First-principles data

Calculations on TiTaGe2Si2 (space group F222) with PET-OMat-S (machine-learned potential) yield a Voigt–Reuss–Hill shear modulus of 100.7 GPa, a Hill Young's modulus EH of 245.9 GPa, a Voigt-Reuss-Hill Poisson ratio ν_VRH of 0.221, a longitudinal sound speed in the polycrystalline material of 6.021 km/s, an aggregate shear-wave velocity VS of 3.603 km/s and a ΘD (elastic) of 477.6 K.
Calculations on Cs2AgScBr6 (space group Fm-3m) with r²SCAN+rVV10 yield a heat of formation of -1.75 eV atom⁻¹.
Calculations on In4TiO8 (space group R3) with the study of doping limits (r²SCAN, against HSE06's band edges) yield an upper limit of the Fermi level under n-type doping, measured down from the CBM of -0.09 eV.
As measured, unstrained Ti3C2Si (P63/mmc) has a volume of 11.96 Å³/atom (diffraction). Calculations on α-Ti3C2Si ((10-10) plane strained biaxially by +1%) with PET-MAD-S 1.6 (machine-learned potential) yield a volume per atom of 12.2 A^3/atom.